DFT results

formula	space group	system	theory	remark	result	experimental value
DyPdAl2	Cmcm, no. 63	-	HSE06	-	density of states within about 0.2 eV of the Fermi level 0.368 states/eV per atom; spin polarisation near the Fermi level -21.22 %; largest spin moment on one atom 5.093 μB	-
CuPt-type InAlP2	-	-	WC	-	computed band gap 1.27 eV	In0.5Al0.5P (zincblende random alloy, F-43m): smallest direct gap 2.6 eV (film, low-temperature optical absorption)
SnHgSe2	-	sheet, two layers, parallel, Se over a hollow	HSE06+D3(BJ)	-	computed smallest direct gap 0.318 eV	-
CoNi3Al4	Cmmm, no. 65	zinc-on-aluminum substitution (ZnAl), Zn doping level: 12.5%	PBEsol+DMFT	-	largest lasting moment of a d shell in the paramagnet 0.286 μB; largest instantaneous moment of a d shell 1.339 μB	-
Cs2Ce2VSe6	C2/m	-	HSE06	-	computed band gap 0.09 eV	-
octalithium plumbate	R-3, no. 148	lithium antisite on the lead site (LiPb)	r2SCAN with HSE06 band edges	-	transition level above valence band (-2/-3) 2.67 eV; transition level below conduction band (-2/-3) 1.41 eV	-
Sc6SnSi2Se3	C2/m, no. 12	-	r2SCAN	-	unscreened plasma energy of free electrons 2.42 eV; least unscreened plasma energy over polarisations 2.16 eV; lowest plasmon 16.45 eV; sunlight absorbed by an opaque piece 55 %; daylight through a 10 nm film 35 %; width of hyperbolic range 0.00 eV	-
Y3AuC2	P6_3/mmc, no. 194	-	r2SCAN	-	volume 19.4 Å³/atom	-
FeV(BO3)2	R32, no. 155	-	r2SCAN+U	-	formation energy -2.42 eV/atom	-
SrMg2Zn2	I4/mmm, no. 139	-	PBEsol	without LO-TO splitting	highest zone-center phonon 242 cm-1	-
Sr2InTaO6	I4/m, no. 87	magnesium-on-indium substitution (MgIn)	HSE06	The perfect crystal gains by a distortion that a defect or a carrier set off in another calculation, so it is probably unstable at 0 K, and these numbers are for the undistorted form	transition level above valence band (+1/-1) 0.91 eV; transition level below conduction band (+1/-1) 4.99 eV	-
SnTa2O6	C2/m, no. 12	-	r2SCAN	-	energy above hull 108 meV/atom; cohesive energy 6.66 eV/atom; density 7.35 g/cm³; formation energy with spin-orbit coupling -2.627 eV/atom	-
HgCd2S3	Cmc2_1, no. 36	sulfur self-interstitial (S_{i})	r2SCAN+rVV10 with HSE06 band edges	-	transition level above valence band (+2/+1) 0.40 eV; transition level below conduction band (+2/+1) 1.21 eV; transition level above valence band (+1/0) 0.57 eV; transition level below conduction band (+1/0) 1.05 eV	-
TlLuGeSe3	P2_1/m, no. 11	-	r2SCAN+rVV10	-	mean Bader basin volume (Tl) 30.3 Å³; mean Bader basin volume (Lu) 14.3 Å³; mean Bader basin volume (Ge) 18.7 Å³; mean Bader basin volume (Se) 33.5 Å³	-
AgCuIn2Se4	I-4, no. 82	-	r2SCAN+rVV10	-	bulk over shear modulus 3.48; longitudinal sound speed 3.78 km/s; transverse sound speed 1.72 km/s; mean sound speed 1.94 km/s; Debye temperature 195 K; minimum lattice thermal conductivity 0.46 W/(m K)	-
V5RhAl2	P-4m2	-	MACE-MPA-0 (machine-learned potential)	-	elastic constant C44 47.86 GPa; Poisson's ratio (Hill average) 0.312; longitudinal speed of sound in a polycrystal 6.023 km/s; transverse speed of sound in a polycrystal 3.147 km/s; elastic Debye temperature 437.2 K	-
Au6LiAgZn4	I4/mmm	-	PBEsol	-	density of states within about 0.4 eV of the Fermi level 0.254 states/eV per atom; energy of mixing from Au3AgZn2 and Au3LiZn2 in the P4/mmm structure -1.881 meV/atom	-
antimony oxysulfide	Cmc2_1, no. 36	-	r2SCAN+rVV10 shifted to the HSE06 gap	-	computed onset above band gap 0.08 eV; onset of direct absorption at 10 per μm 2.31 eV; direct absorption at 589 nm 4.1 per μm; efficiency of an ideal solar cell 0.5 μm thick by direct absorption 26.7 %	-
In2TeSe	P-6m2	at 600 K	r2SCAN+rVV10	-	frequency below which heat is carried (50%) 36 cm-1; frequency below which heat is carried (90%) 67 cm-1	-
Tl2IrF6	P-3m1, no. 164	-	r2SCAN	-	distance to the next valence band of its spin 0.00 eV	-
Ba3Si2As4	C2/c, no. 15	-	HSE06 + spin-orbit coupling	-	undoped conductivity over relaxation time (best conducting, 900 K) 0.0044 ×10¹⁸ per Ω m s; undoped conductivity over relaxation time (second, 900 K) 0.0041 ×10¹⁸ per Ω m s; undoped conductivity over relaxation time (third, 900 K) 0.0017 ×10¹⁸ per Ω m s	-
Ti2RhPdCu2Al2	P-4m2, no. 115	-	r2SCAN	-	wavelength (dip in reflectance) 470 nm; reflectance (dip in reflectance) 40 %	-
SrPt5	P6/mmm	-	r2SCAN	-	states at the Fermi level 0.50 per eV per atom	-
MnCuZn6	P4/mmm, no. 123	chromium-on-manganese substitution (CrMn), 1 out of 4	r2SCAN	-	density of states within about 0.4 eV of the Fermi level 0.286 states/eV per atom; spin polarisation near the Fermi level -22.83 %; largest spin moment on one atom 3.739 μB	-
NbNi3	Fmmm, no. 69	-	r2SCAN	-	density of states within about 0.4 eV of the Fermi level 0.482 states/eV per atom; shear modulus (Hill average) 95.99 GPa; Young's modulus (Hill average) 252.7 GPa; highest zone-centre vibration of the computed cell 263.4 cm⁻¹; Poisson's ratio (Hill average) 0.316; longitudinal speed of sound in a polycrystal 6.210 km/s	-
Ca8Sb5P	I-4, no. 82	-	r2SCAN+rVV10	-	states at Fermi level with spin-orbit coupling 0.56 per eV per atom	-
yttrium(III) selenide	Fddd, no. 70	-	r2SCAN+rVV10	-	formation energy -2.19 eV/atom	-
Zn5AuCu2	I4/mmm, no. 139	-	r2SCAN+SOC	-	formation energy -0.10 eV/atom	-
KNaCdO2	C2/m	-	r2SCAN	-	energy above hull 22 meV/atom; cohesive energy 3.04 eV/atom; density 3.84 g/cm³	-
Ga0.9375Al0.0625N/Ga0.75In0.25N heterostructure, strained to GaN (0001)	-	-	HSE06 + spin-orbit coupling	this method failed a lab check: barrier for holes	hole barrier from the first layer into the second -0.323 eV	-
CsNaSn2Sb2	P3m1, no. 156	temperature: 600, bands: hse06, doping: 19	Boltzmann transport at a constant relaxation time (r2SCAN's bands fitted to HSE06's, with spin-orbit coupling)	-	Seebeck coefficient with 10¹⁹ electrons per cm³ at 600 K from the bands alone -376 μV/K; conductivity mass with 10¹⁹ electrons per cm³ at 600 K 0.28 mₑ; complexity factor with 10¹⁹ electrons per cm³ at 600 K 6.8; peak power factor with electrons at 600 K for 10 fs 46.1 μW/(cm K²); peak power factor with electrons at 600 K for 10 fs along the best axis 65.7 μW/(cm K²); ratio of the best axis's peak power factor with electrons at 600 K to the worst axis's at that doping 8.0	-
Ca5InGa2	I4/mcm, no. 140	-	r2SCAN	-	electrons per atom (filled shells, Ga 4p) 3.2; band centre from the Fermi level (filled shells, Ga 4p) -1.38 eV	-